Calculated properties

1. AgCl$_6$K$_2$Sb (space group Fm$\bar{3}$m): r2SCAN+rVV10 volume 29 Å³/atom
2. CdNa$_2$Se$_2$ (space group Pbcn): r2SCAN+rVV10 volume 26 Å³/atom
3. VTaSiN (space group R3m), at 1.5 GPa: PBEsol volume 12 Å³/atom
4. Mo$_2$O$_7$Y$_2$ (space group Fd$\bar{3}$m): r2SCAN volume 12 Å³/atom [observed: volume = 12.17 Å³/atom (diffraction)]